| compound | space group | system | method | remark | volume [Å³ per atom] | experiment |
|---|---|---|---|---|---|---|
| CuMo2O8Tm | I-4, No. 82 | - | DFT-r2SCAN | - | 11.7 | - |
| Co2Fe5Ni | I4/mmm, No. 139 | - | DFT-PBEsol | - | 11.0 | - |
| TaW2Mo | Immm | at 16 GPa | DFT-HSE06 | - | 15.4 | - |
| F4KLu | P4/mmm, No. 123 | - | DFT-r2SCAN | - | 14.7 | - |
| bismuth oxyselenide (Bi2O2Se) | I4/mmm, No. 139 | - | DFT-r2SCAN | - | 18.6 | volume 18.49 Å³/atom (diffraction) |
| BaSrSc4S4Se4 | C222 | at 4 GPa | DFT-HSE06 | - | 26.1 | - |
| CsO9Pu3 | P-1, No. 2 | - | r2SCAN+U | - | 17.2 | - |
| Li3NpSe4 | P2/c, No. 13 | - | DFT-r2SCAN | - | 21.8 | - |
| MgBe2P2 | P-3m1 | - | DFT-r2SCAN | - | 14.3 | - |
| CdO6PdSr3 | R-3c, No. 167 | - | DFT-r2SCAN | - | 14.1 | - |
| La2Pt8NiPd | P6/mmm | -1% biaxial strain in the (10-10) plane | PET-OMAD-S (machine-learned potential) | - | 17.8 | - |
| AuIn2Nb | P4/mmm, No. 123 | - | DFT (LDA) | - | 18.3 | - |
| CuInLa2 | P4/mmm, No. 123 | - | DFT-r2SCAN | - | 27.5 | - |
| Bi2O7Sr2 | Imma, No. 74 | -1.6% [001] uniaxial strain | CHGNet 0.3.0 (machine-learned potential) | - | 15.6 | - |
| ScTi2N3 | C2/m | - | DFT-r2SCAN | - | 10.0 | - |
| GdIr2LaO2P2 | P4mm, No. 99 | - | DFT-r2SCAN | - | 16.6 | - |
| Cd2HgS3 | P-4m2, No. 115 | - | DFT-r2SCAN | - | 25.6 | - |
| Cr2NbNi9 | P4/mmm, No. 123 | - | DFT-r2SCAN | - | 11.4 | - |
| Pb3MnBr8 | C222 | - | r2SCAN+U+rVV10 | - | 35.1 | - |
| As2BaSe6Te2 | P-1, No. 2 | - | r2SCAN+rVV10 | - | 30.3 | - |
| CuMg2ScSe4 | I-4, No. 82 | at 6 GPa | PET-OMAD-S (machine-learned potential) | - | 22.7 | - |
| B7PAs2Sb4 | R3m | - | DFT-r2SCAN | - | 16.0 | - |
| Br8HgNpTl2 | P2/m, No. 10 | - | r2SCAN+rVV10 | - | 36.6 | - |
| RuNi5 | Amm2 | - | DFT-r2SCAN | doubtful | 11.2 | - |
| KBe2BO3F2 | R32 | - | r2SCAN+D3(BJ) | - | 11.3 | volume 11.78 Å³/atom (diffraction) |
| Gd2O7TaY | Cmcm, No. 63 | - | DFT-r2SCAN | - | 13.5 | - |
| C4TiW3 | Cmmm, No. 65 | - | DFT-r2SCAN | - | 10.3 | - |
| C2NbTh | Pnma, No. 62 | - | DFT-r2SCAN | - | 15.1 | - |
| Ni9TaTi2 | P4/mmm, No. 123 | - | DFT-r2SCAN | - | 11.7 | - |
| Hf4Ru3Zn | P4/mmm, No. 123 | at 8 GPa | DFT-HSE06 | - | 16.5 | - |
| K2ORb4Te2 | I4/mmm, No. 139 | - | DFT-PBEsol | - | 35.3 | - |
| As7Cr8GeO48PaSn7 | Cmm2, No. 35 | - | r2SCAN+U | - | 10.5 | - |